RPBE gives tetragonal titanium hydride a frequency of the lowest Γ-point optical mode (negative values denote imaginary frequencies) of 1059 cm⁻¹.
r²SCAN predicts that zinc-blende AlP [F-43m] (remark: without LO-TO splitting) has a highest Γ-point phonon frequency of 439 cm⁻¹. As measured, it has a zone-centre TO phonon of 13.2 THz.
r²SCAN+U gives monoclinic Cs4V3F10 [C2/m] an atomic volume of 18.7 Å³/atom.
r²SCAN gives trigonal NiZr4S8 [P3m1] a maximum magnetic moment on an individual atom of 0.91 μ_B, a saturation magnetic polarisation Js of 0.00 T, an abs(P(EF)) of 0.0 % and a ferromagnetic stabilization energy relative to the lowest competing magnetic order of -5 meV per magnetic atom.
GGA-PBE gives tetragonal SrGa4 [I4/mmm] an atomic volume of 22.2 Å³/atom. Experiment gives it a volume of 21.22 Å³/atom (120 K, diffraction).
r²SCAN predicts that monoclinic CsAu(IO3)4 [C2] has a ρ of 5.40 g/cc, a signed distance to the hull of all other phases (positive above) of 5 meV atom⁻¹ and an E_coh of 2.86 eV per atom.
GGA-PBEsol predicts that trigonal InAuPdSn [P3m1] has a bulk modulus B0 of 106 GPa.
PBE+U gives orthorhombic Cu2CoO3 [Pmmn] a magnetic moment of 0.00 Bohr magnetons per atom.
r²SCAN+rVV10 gives orthorhombic NaCdSb [Pnma] a ρ of 5.39 g/cc and an E_coh of 2.18 eV per atom.
HSE predicts that triclinic Cd13Sb10 [P-1] has a calculated smallest direct band-gap energy Eg,dir of 0.56 eV.
TASK gives rhombohedral LuTlSe2 [R-3m] (on the lattice of ScTlSe2) a calculated bandgap energy of 1.89 eV.
GGA-PBE predicts that ZrTiO4 [Pnc2] has a calculated bandgap energy of 3.11 eV. In the lab, ZrTiO4 (alloy, Pbcn) shows a band gap of 3.65 eV (diffuse reflectance at room temperature).